Q: What does DFT-r2SCAN give for orthorhombic H3NiPd11Tl4 (Pmmm, orthorhombic)?
A: The density is 12.69 g cm⁻³, the cohesion energy is 3.65 eV per atom and the DOS at E_F is 0.193 per eV per atom.

Q: What does DFT-r2SCAN give for orthorhombic CClLa2N3 (Cmmm, orthorhombic)?
A: The density is 4.77 g cm⁻³, the formation energy with respect to competing phases is -94 meV atom⁻¹ and the cohesion energy is 6.05 eV per atom.

Task: estimate the DFT-r2SCAN result for amorphous Cu0.39Zr0.33Si0.28 (remark: a learned potential made the glass).
Answer: density 6.570 g cm⁻³ and energy of formation -0.386 eV per atom

Q: What does DFT-r2SCAN give for monoclinic Co2GaSb (C2/m, monoclinic)?
A: The density is 8.73 g cm⁻³, the formation energy with respect to competing phases is 115 meV atom⁻¹, the cohesion energy is 3.74 eV per atom and the DOS at E_F is 0.45 per eV per atom.

Q: What does r2SCAN+rVV10 give for amorphous Sn52Zn39Ga9 oxide (remark: a learned potential made the glass)?
A: The density is 6.235 g cm⁻³, the E is 117.451 GPa, the mean number of nearest neighbours around a cation is 5.197, the average bond distance is 2.034 Å and the energy of formation is -1.730 eV per atom.

Task: estimate the DFT-r2SCAN result for La6Ir2O (P21/c).
Answer: density 8.21 g cm⁻³, formation energy with respect to competing phases 30 meV atom⁻¹, cohesion energy 5.65 eV per atom and DOS at E_F 0.74 per eV per atom

Task: estimate the DFT-r2SCAN result for cubic CoGaMnV (F-43m, cubic) (spin polarization neglected).
Answer: density 8.44 g cm⁻³ and cohesion energy 4.05 eV per atom

Task: estimate the DFT-HSE06 result for orthorhombic AsLaTe (Pnma, orthorhombic).
Answer: density 6.672 g cm⁻³, mean NN distance 2.995 Å, a-axis lattice constant 7.874 Å, b 4.168 Å, c-axis lattice parameter 10.36 Å and La–neighbour distance averaged over the 9 closest atoms 3.253 Å
As measured, it has a = 7.835, b = 4.172, c = 10.299 Å (153 K, on the paper's own axes).

Q: What does DFT-r2SCAN give for tetragonal HfPd6Ti (P4/mmm, tetragonal) (2/2 SL)?
A: The density is 11.76 g cm⁻³, the mean NN distance is 2.764 Å, the a-axis lattice constant is 3.941 Å, the c-axis lattice parameter is 15.73 Å, the Ti–neighbour distance averaged over the 12 closest atoms is 2.766 Å and the Hf–neighbour distance averaged over the 12 closest atoms is 2.804 Å.

Q: What does DFT-r2SCAN give for monoclinic AlCl4In (C2/c, monoclinic)?
A: The density is 2.68 g cm⁻³ and the cohesion energy is 3.43 eV per atom.

Task: estimate the r2SCAN+rVV10 result for trigonal PtS4W (P-3m1, trigonal).
Answer: density 7.462 g cm⁻³, mean NN distance 2.404 Å, a-axis lattice constant 3.406 Å, c-axis lattice parameter 11.23 Å and average W-site bond length (6 nearest neighbors) 2.443 Å

Task: estimate the DFT-r2SCAN result for monoclinic CrO12Pu3Rb2 (C2/m, monoclinic).
Answer: density 6.32 g cm⁻³